{"compound": "La2Au3Zn6", "space_group": "P-62m", "method": "r2SCAN", "5d-projected local density of states at the Fermi level per eV per lanthanum atom": 0.98, "4f-projected local density of states at the Fermi level per eV per lanthanum atom": 0.11, "5d-projected local density of states at the Fermi level per eV per gold atom": 0.063, "3d-projected local density of states at the Fermi level per eV per zinc atom": 0.007}
{"compound": "ZnTe", "space_group": "F-43m", "measured": "highest zone-centre phonon 177 cm⁻¹ (zinc blende, single crystal, 300 K, off-resonance Raman)", "method": "OFR2", "remark": "without LO-TO splitting", "highest phonon wavenumber at q = 0 (without LO–TO splitting) [cm⁻¹]": 181}
{"compound": "ZnTiMo(PO4)3", "space_group": "R3c", "method": "HSE06", "largest magnitude of the magnetisation integrated over one Mo-centred atomic sphere [μB]": 1.64}
{"compound": "CaMgBiI", "space_group": "R-3m", "method": "PET-OMat-S+D3(BJ) (machine-learned potential)", "frequency of the lowest Γ-point optical mode (negative values denote imaginary frequencies) [cm⁻¹]": 33.62}
{"compound": "MnInBr3", "space_group": "Pnma", "method": "r²SCAN+U+rVV10", "energy above the convex hull [meV atom⁻¹]": 0.0, "calculated density [g cm⁻³]": 4.81}
{"compound": "PaVO4F", "space_group": "C2/m", "method": "r2SCAN", "magnetic moment per atom [Bohr magnetons per atom]": 0.00}
{"compound": "tetragonal dimagnesium titanate", "system": "(110) surface", "method": "r2SCAN", "surface formation energy [J/m2]": 1.24}
{"compound": "beta′-diarsenic tritelluride", "method": "HSE06", "intrinsic S at room temperature along the principal axis with the smallest σ [uV/K]": -250, "intrinsic S at T = 600 K along the principal axis with the smallest σ [uV/K]": -83, "intrinsic S at T = 900 K along the principal axis with the smallest σ [uV/K]": -27}
{"compound": "Lu3BC3", "space_group": "Cmcm", "method": "r2SCAN", "phonon energy at 50% accumulation of the 77 K electrical resistivity [meV]": 14}
{"compound": "K3PuO4(OH)2·2H2O", "space_group": "P21/c", "method": "r²SCAN+U", "absolute local spin moment on Pu including SOC [μB]": 0.91, "net spin magnetic moment including spin–orbit interaction [μB per formula unit]": 0.95}
{"compound": "Sr2Pd6Sn", "space_group": "C2/m", "method": "r2SCAN", "second-order elastic constant C11 [GPa]": 136, "second-order elastic constant C12 [GPa]": 65.9, "second-order elastic constant C13 [GPa]": 77.7, "second-order elastic constant C22 [GPa]": 145, "second-order elastic constant C23 [GPa]": 82.9, "second-order elastic constant C33 [GPa]": 138}
{"compound": "cubic rubidium hexabromostannate(IV)", "system": "n-type carriers", "method": "r²SCAN + spin-orbit coupling", "absolute Seebeck coefficient S(T = 600 K) at doping level N = 1e+18 cm⁻³ [uV/K]": -448, "absolute Seebeck coefficient S(T = 600 K) at doping level N = 1e+19 cm⁻³ [uV/K]": -255, "absolute Seebeck coefficient S(T = 600 K) at doping level N = 1e+20 cm⁻³ [uV/K]": -96}
{"compound": "LaPd5Ga7", "space_group": "Imm2", "method": "r2SCAN", "5d-projected local density of states at the Fermi level per eV per lanthanum atom": 0.69, "4f-projected local density of states at the Fermi level per eV per lanthanum atom": 0.057, "4d-projected local density of states at the Fermi level per eV per palladium atom": 0.30, "4s-projected local density of states at the Fermi level per eV per gallium atom": 0.049, "4p-projected local density of states at the Fermi level per eV per gallium atom": 0.29}
{"compound": "Y2CuSn", "space_group": "Amm2", "method": "r2SCAN", "reflectance at 450 nm [%]": 35, "reflectance at 550 nm [%]": 49, "reflectance at 633 nm [%]": 52, "reflectance at 650 nm [%]": 53}
{"compound": "BTON (BaTaO2N)", "space_group": "P4/mmm", "method": "HSE06 + spin-orbit coupling", "intrinsic Seebeck coefficient along the a axis at 900 K [uV/K]": -486, "thermopower S (undoped, c direction, 900 K) [uV/K]": 158}
{"compound": "C22H2F10O2Se3", "space_group": "P-1", "method": "rVV10", "ΔEf [eV atom⁻¹]": -0.47}